## rhombohedral Ba3ZnPtO6 (space group R-3c)
r2SCAN shifted to the HSE06 gap results
ordinary-ray index of refraction at a wavelength of 589 nm: 2.13
index of refraction for c-polarized light (589 nm): 2.23

## orthorhombic Tl2SeO4 (space group P212121)
DFT-r2SCAN results
B0: 25 GPa

## orthorhombic Cu2CdSnS2Te2 (space group Fmm2), 1 GPa
PET-OMat-S (machine-learned potential) results
lowest zone-centre optic mode frequency (negative when imaginary): 42.55 1/cm

## tetragonal W3MoO12 (space group I4mm), under uniaxial strain of +1.2% in the [100] direction
GW (G₀W₀@r2SCAN) results
remark: doubtful
extinction coefficient at 589 nm: 0.204

## CdAl2Se4 (space group Fd-3m)
r2SCAN shifted to the HSE06 gap results
coefficient of direct absorption for 589 nm light: 0.00 per μm
η_max of an ideal 0.5 μm thick solar cell (direct transitions only): 12.4 %

## monoclinic AgTi2Te4 (space group P2/m)
r2SCAN+rVV10 results
occupation n_4d per Ag atom: 9.9
band center ε_4d − EF of occupied Ag states: -4.79 eV
occupation n_3d per Ti atom: 2.8
band center ε_3d − EF of occupied Ti states: -2.28 eV
occupation n_5s per Te atom: 1.8
band center ε_5s − EF of occupied Te states: -11.57 eV

## TaFe6P4 (space group P-6m2)
DFT-r2SCAN results
Drude plasma frequency: 1.00 eV
rms Fermi velocity ⟨v_F²⟩^(1/2): 0.92 ×10⁵ m/s
ρλ: 48.9 ×10⁻¹⁶ Ω m²
minimum unscreened plasma frequency: 0.95 eV
plasma frequency along the direction where it is highest: 1.03 eV
ρ × λ (best axis): 47.7 ×10⁻¹⁶ Ω m²

## tetragonal AgInTe2 (space group I-42d), H interstitial
DD-RSH-CAM results
transition level ε(-/+) measured from the VBM: 0.97 eV
transition level ε(-/+) measured down from the CBM: 0.29 eV

## monoclinic Ba4Au2N (space group P21/m)
DFT-r2SCAN results
average Bader volume per Ba atom: 35.6 Å^3
average Bader volume per Au atom: 49.3 Å^3
average Bader volume per N atom: 22.1 Å^3

## polar orthorhombic ZrO2, vanadium incorporated on the Zr sublattice, 1 in every 16 substituted
DFT-PBEsol results
remark: doubtful
theoretical widest DOS gap near the Fermi level EF: 1.931 eV
expt.: undoped ZrO2 (P21/c): band gap = 5.5 eV

## tetragonal HfTiTl4Al6 (space group I-42m)
DFT-HSE06 results
theoretical bandgap: 0.0 eV

## triclinic HfZrO4(101) [baddeleyite (-101)] covered by tetragonal Li2CN2(101)
r2SCAN+rVV10 results
work of separation (WoS): 1.20 J/m^2
smallest cross-interface atomic separation: 1.79 angstrom
interface dipole potential step ΔV: -1.22 eV

## HfTi2Al2, (100)-oriented film, approximately 7 Å thick, indexed in the ordered unit cell, with Mg on the outermost Al sites
MS1 results
spin polarization ratio near the Fermi energy: 8.03 %
largest local spin magnetic moment μ_spin: 0.938 Bohr magnetons

## rhombohedral Au4InP10 (space group R3m)
DFT-r2SCAN results
formation energy: -0.1 eV atom⁻¹

## rhombohedral InGaZnO4 (space group R3m), -1% (10-10) biaxial strain
DFT-PBEsol results
volume: 12 Å³ per atom

## monoclinic Tl3PbPu2S6 (space group C2/m)
r2SCAN+rVV10 results
mean Bader effective charge QB of Tl: 0.60 e
mean Bader effective charge QB of Pb: 1.05 e
mean Bader effective charge QB of Pu: 1.89 e
mean Bader effective charge QB of S: -1.11 e